Calculated properties

## ZnIr2S4 [No. 227], in the unit cell of ZnIr2Se4
SCAN0 results
calculated direct gap Eg,dir: 2.977 eV

## SbGaS2Te [Cc]
PBEsol results
calculated direct gap Eg,dir: 1.210 eV

## CsRb2InBr4 [No. 10], uniaxial [010] strain of +2.4%
PBEsol results
calculated direct gap Eg,dir: 3.112 eV

## Zr2N2Te [No. 71], ε_biax = +2% in the (001) plane
r²SCANh results
calculated direct gap Eg,dir: 1.307 eV
median optical transition energy: 4.846 eV

## Cd3MgS2Se2 [No. 65], uniaxial [010] strain of +1%
HSE06 results
calculated direct gap Eg,dir: 0.522 eV

## ZrSiS4 [No. 141], at p = 2 GPa
r2SCAN results
calculated direct gap Eg,dir: 2.086 eV

## nickel phosphorus trisulfide [No. 12], uniaxial [100] strain of +1%
HSEsol results
calculated direct gap Eg,dir: 2.842 eV
largest local magnetic moment (spin contribution): 1.477 Bohr magnetons
experiment: NiPS3 (C2/m): optical gap = 1.8 eV (roughly, the onset of absorption above weak d–d peaks, between 10 and 400 K, by spectroscopic ellipsometry, on a single crystal); unstrained NiPS3 (monoclinic layered honeycomb, C2/m): ordered moment = 1.05 μB (for Ni, quoted from earlier experiment)

## BeZn2STe2 [No. 186]
TASK results
calculated direct gap Eg,dir: 1.778 eV

## alpha-magnesium pyrovanadate
HSE06 results
calculated direct gap Eg,dir: 4.923 eV

## triclinic double perovskite strontium magnesium molybdate
HSE06 results
calculated direct gap Eg,dir: 3.646 eV
experiment: optical gap = 2.7 eV (at room temperature, from the onset of optical absorption)

## SrY2Te4 [No. 10]
HSE12s results
calculated direct gap Eg,dir: 1.339 eV

## Sc2In2AlN5 [No. 160], at p = 2 GPa
r²SCAN+D3(BJ)-ATM results
calculated direct gap Eg,dir: 2.781 eV